{"formula": "SiSeS", "sg": "P2_1/c, #14", "case": "hydrogen interstitial", "xc": "DD-RSH-CAM", "(-/+) thermodynamic transition level above the valence band edge [eV]": 2.44, "(-/+) thermodynamic transition level below the conduction band edge [eV]": 1.97}
{"formula": "strontium zinc germanide (Sr3Zn4Ge2)", "sg": "C2/m, #12", "xc": "r2SCAN meta-GGA", "G [GPa]": 30.7, "Young's modulus E [GPa]": 75.4, "Poisson ratio": 0.23, "density ρ [g/cc]": 5.03, "modulus of hydrostatic compression [GPa]": 43.2, "universal anisotropic index": 1.1}
{"formula": "barium vanadium oxide (Ba2VO4)", "sg": "P2_1/c, #14", "xc": "r2SCAN+U", "magnetization M [μ_B/atom]": 0.14}
{"formula": "ThGeTe", "sg": "I4/mmm, #139", "case": "free carriers (electrons)", "xc": "HSE06+SOC", "absolute Seebeck coefficient S(T = 900 K) at doping level N = 1e+20 cm⁻³ [μV/K]": -15, "absolute Seebeck coefficient S(T = 900 K) at doping level N = 1e+21 cm⁻³ [μV/K]": -49}
{"formula": "Sb2SiO5", "sg": "C2/c", "xc": "HSE06 hybrid DFT", "magnetization M [μ_B/atom]": 0.00}
{"formula": "arsenopyrite-type cobalt diantimonide", "xc": "r2SCAN+SOC", "remark": "The undoped crystal's own electrons and holes change the coefficient by 10 μV/K or more up to 10²⁰ per cm³ at 300 K, up to 10²⁰ at 600 K and up to 10²¹ at 900 K, and the second set's often at heavier doping and lower temperature too. Those values, of which some even have their sign reversed, hang on the overlap, and on giving electrons and holes the same relaxation time. HSE06 gives these bands no gap", "ratio of electrical conductivity to relaxation time along the highest-conductivity axis at room temperature without doping [×10¹⁸ per Ω m s]": 24, "ratio of electrical conductivity to relaxation time along the highest-conductivity axis at 600 K without doping [×10¹⁸ per Ω m s]": 36, "ratio of electrical conductivity to relaxation time along the highest-conductivity axis at 900 K without doping [×10¹⁸ per Ω m s]": 49, "second-largest eigenvalue of the σ/τ tensor at zero doping and 300 K [×10¹⁸ per Ω m s]": 13, "second-largest eigenvalue of the σ/τ tensor at zero doping and 600 K [×10¹⁸ per Ω m s]": 22, "second-largest eigenvalue of the σ/τ tensor at zero doping and 900 K [×10¹⁸ per Ω m s]": 32}
{"formula": "cesium potassium rhenium oxide (Cs4KReO6)", "sg": "C2/m, #12", "xc": "r2SCAN shifted to the HSE06 gap", "refractive index n (λ → ∞)": 1.97, "electronic contribution to the dielectric constant": 3.90, "n(589 nm)": 2.05, "long-wavelength Δn": 0.024, "birefringence at 589 nm": 0.028, "Abbe number (νd)": 17}
{"formula": "gadolinium neptunium oxide (GdNpO4)", "sg": "P4/mmm, #123", "xc": "r2SCAN meta-GGA", "formation energy [eV atom⁻¹]": -3.56}
{"formula": "Cd7Mg23CuTlS32", "sg": "Cm, #8", "xc": "r2SCANh", "V/N [Å³/atom]": 23.2}
{"formula": "intermetallic Mg2AuZn3", "sg": "Fmmm, #69", "xc": "r2SCAN meta-GGA", "absorption cross section per unit volume of a small sphere in water from 400 to 700 nm [μm²/μm³]": 11, "absorption cross section per unit volume of a small sphere in water from 700 to 1350 nm [μm²/μm³]": 2.5}
{"formula": "intermetallic FeRhNi6", "sg": "Fmmm, #69", "xc": "DFT (PBEsol)", "density of electronic states g(E) within roughly 0.2 eV on either side of the Fermi level [states/eV per atom]": 1.297, "spin polarisation near the Fermi level [%]": -56.41, "maximum local spin moment [Bohr magnetons]": 2.804}
{"formula": "strontium gallium silicide (SrGaSi)", "sg": "P-6m2, #187", "xc": "r2SCAN meta-GGA", "superconducting Tc for a Coulomb pseudopotential of 0.10 [K]": 9.8, "superconducting Tc for a Coulomb pseudopotential of 0.16 [K]": 8.0}
{"formula": "UAl3", "sg": "Pm-3m", "xc": "r2SCAN meta-GGA", "reflectance trough wavelength [nm]": 390, "reflectance at the dip minimum [%]": 51}
{"formula": "intermetallic Mg4PtRh", "sg": "Cmmm, #65", "xc": "PBEsol+DMFT", "long-time d-shell moment in the paramagnet (maximum over sites) [Bohr magnetons]": 0.042, "largest instantaneous d-electron local moment [Bohr magnetons]": 0.943, "quasiparticle mass renormalization": 1.038}
{"formula": "InAs/AlGaSb (56.25% Al) interface on InAs(110)", "xc": "HSE06+SOC", "CBO (Al0.5625Ga0.4375Sb − InAs) [eV]": 1.29, "VBO (InAs − Al0.5625Ga0.4375Sb) [eV]": -0.428, "calculated band gap Eg of InAs [eV]": 0.300, "calculated band gap Eg of Al0.5625Ga0.4375Sb [eV]": 1.16}
{"formula": "Lu5Os2O12", "sg": "C2/m", "xc": "r2SCAN meta-GGA", "magnetization M [μ_B/atom]": 0.00}
{"formula": "SrLuF5", "sg": "C2/c", "xc": "HSE06 hybrid DFT", "formation energy [eV atom⁻¹]": -4.19}
{"formula": "intermetallic TiRhPt", "sg": "P6_3/mmc, #194", "xc": "r2SCAN meta-GGA", "absorption cross section per unit volume of a small sphere in water from 400 to 700 nm [μm²/μm³]": 7.7, "absorption cross section per unit volume of a small sphere in water from 700 to 1350 nm [μm²/μm³]": 3.4}
{"formula": "Zr5Sb3O", "sg": "P6_3/mcm, #193", "xc": "r2SCAN, at 300 K with vibrations", "r2SCAN volume at room temperature including vibrational effects [Å³/atom]": 19.85}
{"formula": "Cu2InAlSe2S2", "sg": "P1", "case": "holes", "xc": "HSE06+SOC", "absolute Seebeck coefficient S(T = 600 K) at doping level N = 1e+18 cm⁻³ [μV/K]": 674, "absolute Seebeck coefficient S(T = 600 K) at doping level N = 1e+19 cm⁻³ [μV/K]": 477, "absolute Seebeck coefficient S(T = 600 K) at doping level N = 1e+20 cm⁻³ [μV/K]": 289, "absolute Seebeck coefficient S(T = 600 K) at doping level N = 1e+21 cm⁻³ [μV/K]": 135}
{"formula": "intermetallic TaNiOs", "sg": "P6_3/mmc, #194", "xc": "r2SCAN meta-GGA", "G [GPa]": 137, "Young's modulus E [GPa]": 356}
{"formula": "copper cadmium indium selenide (CuCd2InSe4)", "sg": "Cm, #8", "case": "(010) slab, 6.3 Å thick", "xc": "r2SCAN meta-GGA", "calculated energy band gap [eV]": 0.75, "observed": "bulk CuCd2InSe4 (alloy, F-43m): band gap = 1.05 eV"}
{"formula": "lanthanum bismuth telluride (La4BiTe3)", "sg": "R-3m, #166", "xc": "r2SCAN+rVV10", "mean La Bader volume [Å3]": 24.9, "mean Bi Bader volume [Å3]": 45.8, "mean Te Bader volume [Å3]": 43.2}
{"formula": "yttrium iridium iodide (Y6IrI10)", "sg": "P-1, #2", "case": "(001) slab, top layer I, then I and I", "xc": "r2SCAN+rVV10", "out-of-plane displacement of outer iodine atoms (positive away from the slab centre) [Å]": -0.03}
{"formula": "intermetallic SrMgAu", "sg": "Pnma, #62", "case": "(100) slab, top layer Sr, then Mg", "xc": "r2SCAN meta-GGA", "surface energy per unit area [J m-2]": 0.74}
{"formula": "rubidium chromium molybdenum oxide (RbCrMo2O8)", "sg": "P-3m1, #164", "xc": "r2SCAN+SOC", "m_orb(Cr) for M ∥ a [Bohr magnetons]": -0.032}
{"formula": "La2GeI2", "sg": "R-3m, #166", "case": "boron-for-germanium substitution, under the most favorable growth conditions for the defect", "xc": "r2SCAN+rVV10 with HSE06 band edges", "formation energy with the Fermi level at midgap [eV]": 2.34}
{"formula": "niobium iron germanide (NbFeGe)", "sg": "P-62m, #189", "xc": "r2SCAN meta-GGA", "mean Nb Bader volume [Å3]": 14.5, "mean Fe Bader volume [Å3]": 12.6, "mean Ge Bader volume [Å3]": 16.9}
{"formula": "C32H26CoF6N2O6", "sg": "P-1, #2", "xc": "r2SCAN+rVV10", "energy offset ΔE to the next same-spin valence band [eV]": 0.26, "ΔE to VB top of opposite spin [eV]": 0.36}
{"formula": "Ba3Lu4O9", "sg": "R3", "case": "electrons", "xc": "HSE06+SOC", "absolute Seebeck coefficient S(T = 300 K) at doping level N = 1e+18 cm⁻³ [μV/K]": -402, "absolute Seebeck coefficient S(T = 300 K) at doping level N = 1e+19 cm⁻³ [μV/K]": -211, "absolute Seebeck coefficient S(T = 300 K) at doping level N = 1e+20 cm⁻³ [μV/K]": -70, "absolute Seebeck coefficient S(T = 300 K) at doping level N = 1e+21 cm⁻³ [μV/K]": -58}
{"formula": "Ba2NpTiS6", "sg": "Fm-3m", "xc": "r2SCAN+rVV10", "Np-projected spin moment magnitude from a calculation with spin-orbit coupling [Bohr magnetons]": 2.60, "net spin moment with SOC [μB per formula unit]": 2.85}
{"formula": "zinc-blende GaSb", "sg": "F-43m", "xc": "r2SCAN+rVV10", "calculated energy band gap [eV]": 0.39, "observed": "band gap = 0.72 eV (sphalerite, at Γ)"}